antiperovskite Co3ZnN was studied in r2SCAN meta-GGA (remark: metallic, and in good metals electrons carry most of the heat), where its Pugh's ductility index (B/G) equals 1.99, its vl equals 6.64 km s⁻¹, its sound velocity vT (shear mode) equals 3.64 km s⁻¹, its average sound speed v_avg equals 4.06 km s⁻¹, its Debye temperature TD equals 556 K and its κL,min equals 1.6 W/(m·K).
Within r²SCAN with HSE06 band edges, an iron-on-magnesium substitution in orthorhombic magnesium germanium nitride is found to have a luminescence band width at 300 K for capture of a hole by the defect with charge 0 of 0.46 eV.
the Nb(110)/ML InSe junction was studied in r²SCAN+rVV10 (remark: the sheet didn't stay whole), where its unrelaxed work of adhesion equals 3.875 J/m², its interfacial spacing equals 1.986 Å, its contact work function equals 4.724 eV and its vacuum level change (sheet-covered minus bare surface) equals 0.526 eV.
Within r²SCAN shifted to the HSE06 gap, KCa7Si3O12F3 (No. 159) is found to have a direct absorption onset at α = 1 μm⁻¹ of 7.06 eV, a calculated offset of the absorption onset above the band gap of 0.48 eV, a direct absorption onset at α = 10 μm⁻¹ of 7.72 eV, an α_direct at λ = 589 nm of 0.00 per μm and a limiting efficiency of a 0.5-micrometre-thick solar cell based on the direct absorption spectrum of 0.0 %.
A film with its surfaces parallel to the (0001) planes of Cu2Sn3 (about 13 Å thick, with Sb for the outermost Sn) was studied in DFT (PBEsol), where its D(E) averaged from about 0.2 eV below to about 0.2 eV above EF equals 0.432 states/eV per atom.
Within DFT (PBEsol), IrWO5 (No. 38) is found to have a wavenumber of the lowest-lying optical phonon at the Brillouin zone centre (negative if imaginary) of 74.40 cm⁻¹.
Within r²SCAN with HSE06 band edges, TiPt3 deposited on ZnO(0001) (remark: this method failed its lab check) is found to have an electron injection barrier of -0.46 eV and a hole injection barrier of 2.96 eV.
V2Ru3In (No. 123) was studied in r2SCAN meta-GGA, where its electric field gradient Vzz at V equals 1.28 ×10²¹ V/m², its ηQ(V) equals 0.00, its abs(CQ) for V equals 1.61 MHz, its highest NQR transition frequency for V equals 0.344 MHz, its electric field gradient Vzz at In equals -6.22 ×10²¹ V/m² and its ηQ(In) equals 0.00.
RhCu6Au2 (No. 38) was studied in r2SCAN meta-GGA, where its saturation magnetization equals 0.041 T and its P(EF) equals -8 %.
TiNbPd2 (No. 123) was studied in r2SCAN meta-GGA, where its electric field gradient Vzz at Ti equals 0.38 ×10²¹ V/m², its ηQ(Ti) equals 0.00, its abs(CQ) for Ti equals 2.24 MHz, its highest NQR transition frequency for Ti equals 0.480 MHz, its electric field gradient Vzz at Nb equals -1.65 ×10²¹ V/m² and its ηQ(Nb) equals 0.00.
V (Im-3m) was studied in r2SCAN meta-GGA, where its unscreened Drude plasma energy equals 8.19 eV, its lowest volume plasmon energy Ep equals 6.89 eV, its solar absorptance at zero transmittance equals 37 %, its T_lum (film thickness 10 nm) equals 19 % and its average interband ε₂ between 800 and 2500 nm equals 8.2. Experimentally, it has a plasma energy of 5.16 eV (Drude fit by eye to infrared optical constants).
Within DFT (PBEsol), Fe7Co (No. 47) is found to have a D(E) averaged from about 0.4 eV below to about 0.4 eV above EF of 0.866 states/eV per atom, a spin polarization around the Fermi energy of 23.66 % and a maximum spin magnetic moment on a single atom of 2.528 μ_B.
Hf2MnGe2 (No. 12) was studied in r2SCAN meta-GGA, where its minimum Mn–Ge interatomic distance equals 2.39 Å and its minimum Hf–Ge interatomic distance equals 2.72 Å.
LiCuTe (P4/nmm) was studied in r2SCAN meta-GGA, where its occupation n_3d per Cu atom equals 9.9, its centre of gravity of the occupied Cu 3d states with respect to the top of the valence band equals -2.81 eV, its occupation n_5s per Te atom equals 1.8, its centre of gravity of the occupied Te 5s states with respect to the top of the valence band equals -12.00 eV, its occupation n_5p per Te atom equals 5.0 and its centre of gravity of the occupied Te 5p states with respect to the top of the valence band equals -3.53 eV.
An aluminum-on-magnesium substitution in MgSiP2 (magnesium silicon phosphide) (No. 33) (in the growth that favours it most) was studied in r²SCAN with HSE06 band edges, where its formation energy in the +1 charge state with the Fermi level at the valence band maximum equals -1.00 eV and its formation energy in the 0 charge state with the Fermi level at the valence band maximum equals 1.27 eV.
Within LDA (VWN), Ti7FeN2 (No. 225) (remark: not the ground state) is found to have a D(E) averaged from about 0.2 eV below to about 0.2 eV above EF of 0.941 states/eV per atom, a spin polarization around the Fermi energy of 18.86 % and a maximum spin magnetic moment on a single atom of 2.184 μ_B.